Compound & Space group & System & Method & Remark & Result & expt. \\
\hline
La$_4$P$_3$ & I-43d, no. 220 & - & r²SCAN+rVV10 & - & interband ε2 (3 eV) 8.3; interband ε2 (5 eV) 9.4 & - \\
LT-TiPtGe & - & substitutional aluminum on the germanium site, at the allowed chemical potentials that minimize its formation energy & r²SCAN with HSE06 band edges & - & formation energy with Fermi level at valence band top (charge 0) 0.54 eV; formation energy with Fermi level at valence band top (charge -1) 0.58 eV & - \\
bismuth chromite & C2/c, no. 15 & - & r²SCAN+U & - & highest mode slope 6.7 cm-1/GPa; highest mode Gruneisen parameter 1.33; least Gruneisen parameter of modes from 50 cm-1 -1.04; bulk modulus 139 GPa & - \\
AlB2PAs2 & Imm2 & - & DFT-PBEsol & - & volume 15.7 Å³ per atom & - \\
rubidium manganate & Pnma, no. 62 & - & r²SCAN+U & - & electron mass (along b) 3.7 m_e; electron mass (along a) 4.5 m_e; electron mass (along c) 11 m_e & - \\
GaAs–InGaAs (In fraction 0.4375) heterointerface grown on GaAs(001) & - & - & HSE06 + spin-orbit coupling & - & electron barrier from the first layer into the second -0.357 eV; hole barrier from the first layer into the second -0.163 eV; calculated first layer's gap 1.30 eV; calculated second layer's gap 0.784 eV & - \\
YScCSe & P-3m1, no. 164 & - & DFT-r2SCAN & - & field gradient Vzz (Y) -0.07 ×10²¹ V/m²; field gradient's asymmetry (Y) 0.00; field gradient Vzz (Sc) 0.51 ×10²¹ V/m²; field gradient's asymmetry (Sc) 0.00; quadrupole coupling size (Sc) 2.71 MHz; highest NQR line (Sc) 0.580 MHz & - \\
Ag$_3$AsSe$_4$ & P-43m, no. 215 & -0.8% (111) biaxial strain & DFT-PBEsol & - & energy relative to the unstrained cell 0.712 meV/atom; mean in-plane stress, positive in tension -0.575 GPa & - \\
TaOCl$_2$Br & C2/m, no. 12 & - & vdW-DF-C09 & - & calculated smallest direct gap 2.610 eV & - \\
CaZrPt$_2$ & P4/mmm, no. 123 & - & DFT-r2SCAN & - & calculated band gap with spin-orbit coupling 0.00 eV & - \\
ordered Mg$_{1.5}$Zn$_{1.5}$Pd & Cmcm, no. 63 & - & DFT-r2SCAN & - & mean Bader charge (Mg) 1.54 e; mean Bader charge (Pd) -1.56 e; mean Bader charge (Zn) -0.50 e & - \\
IrPS & P2$_1$3, no. 198 & substitutional fluorine on the sulfur site, at the allowed chemical potentials that minimize its formation energy & r²SCAN with HSE06 band edges & - & formation energy with Fermi level at valence band top (charge +1) 0.56 eV; formation energy with Fermi level at valence band top (charge 0) 2.53 eV; formation energy with Fermi level at valence band top (charge -1) 4.80 eV; formation energy with Fermi level at valence band top (charge -2) 7.73 eV; formation energy with Fermi level at valence band top (charge -3) 11.02 eV & - \\
CrVO$_3$ & R3c, no. 161 & evaluated at temperature T = 300 K & r²SCAN+U & - & lattice thermal conductivity within one 100 nm grain (a) 16 W/(m K); lattice thermal conductivity within one 100 nm grain (b) 16 W/(m K); lattice thermal conductivity within one 100 nm grain (c) 17 W/(m K) & - \\
Rb$_3$V$_5$O$_{14}$ & P31m, no. 157 & evaluated at temperature T = 300 K & DFT-r2SCAN & - & frequency below which heat is carried in 100 nm grains (90%) 671 cm-1 & - \\
La$_2$YScS$_6$ & P2$_1$/c, no. 14 & hole-type charge carriers & HSE06 + spin-orbit coupling & - & highest power factor over relaxation time (300 K) 4.6 ×10¹⁰ W/(m K² s); highest power factor over relaxation time (600 K) 14 ×10¹⁰ W/(m K² s); highest power factor over relaxation time (900 K) 22 ×10¹⁰ W/(m K² s) & - \\
Cu$_2$NiAg$_3$Al$_2$ & Pm, no. 6 & - & DFT-HSE06 & - & calculated band gap 0.00 eV & - \\
RuRh (101) surface & Pmma, no. 51 & - & DFT-r2SCAN & - & work function 4.62 eV & - \\
Ti5In3 & P63/mcm & (11-20) surface & DFT-r2SCAN & perhaps lowered by a distortion & surface energy 1.54 J/m² & - \\
GaAlPAs & Pmm2 & - & LC-ωPBE & - & calculated smallest direct gap 6.424 eV; median energy of the optical transitions 9.568 eV & - \\
bismuth(III) carbonate & I2$_1$3, no. 199 & - & DFT-r2SCAN & without LO-TO splitting & highest zone-center phonon 1499 cm⁻¹ & - \\
cadmium polonide (100) surface & F-43m, no. 216 & - & r²SCAN+rVV10 & - & surface energy 0.34 J/m² & - \\
RaY₂Mn₂O₇ & I4/mmm, No. 139 & - & r²SCAN+U & - & magnetisation 0.61 T; spin polarisation at Fermi level 100 % & - \\
YPtP & P-6m2, no. 187 & - & DFT-r2SCAN & - & nearest neighbours (Pt–P) 2.37 Å; nearest neighbours (Y–P) 3.07 Å & - \\
In$_2$NpBr$_4$F$_2$ & C2/m, no. 12 & - & r²SCAN+rVV10 & - & other spins edge below the valence band top 0.14 eV; other spins edge above the conduction band bottom 0.46 eV & - \\
hexagonal MoTe$_2$(0001)/Li$_2$O(111) junction & - & - & r²SCAN+rVV10 & - & work of separation 0.311 J/m²; shortest distance across 3.00 Å; interface dipole 0.529 eV & - \\
ScCoGa$_2$ & Cmcm, no. 63 & - & DFT-r2SCAN & - & plasma frequency 4.20 eV; rms Fermi velocity 3.79 ×10⁵ m/s; resistivity times mean free path 11.1 ×10⁻¹⁶ Ω m²; lowest plasma frequency 3.92 eV; highest plasma frequency 4.68 eV; resistivity times mean free path along best axis 9.25 ×10⁻¹⁶ Ω m² & - \\
silver aluminate & Pna2$_1$, no. 33 & -1% (001) biaxial strain & PET-MAD-S 1.6+D3(BJ) (machine-learned potential) & - & energy relative to the unstrained cell 0.883 meV/atom; mean in-plane stress, positive in tension -1.015 GPa & - \\
MgCd4S2Te3 & R3m & (11-20) surface, 8.8 Å film & DFT-PBEsol & - & surface electron affinity 4.05 eV & - \\
melt-quenched amorphous Zr$_{0.69}$Mg$_{0.31}$O$_{1.69}$ & - & - & r²SCAN+rVV10 & a learned potential made the glass & harmonic heat capacity (500 K) 0.615 J/(g K); harmonic heat capacity (600 K) 0.636 J/(g K) & - \\
BaMg$_9$In$_2$ & I4$_1$/amd, no. 141 & - & DFT-r2SCAN & - & reflectance (450 nm) 78 %; reflectance (550 nm) 75 %; reflectance (633 nm) 74 %; reflectance (650 nm) 74 % & - \\
tetragonal perovskite potassium manganese fluoride & I4/mcm, no. 140 & - & DFT-HSE06 & not the ground state & largest spin moment on one atom 4.651 μB & KMnF3 (Pnma): ordered moment = 4.8 μB (for Mn, 10 K, neutron powder diffraction) \\
ScZr2Al & P4/mmm & - & SevenNet-l3i5 (machine-learned potential) & - & elastic constant C44 32.27 GPa; Poisson's ratio (Hill average) 0.352; longitudinal speed of sound in a polycrystal 4.979 km/s; transverse speed of sound in a polycrystal 2.377 km/s; elastic Debye temperature 287.5 K & - \\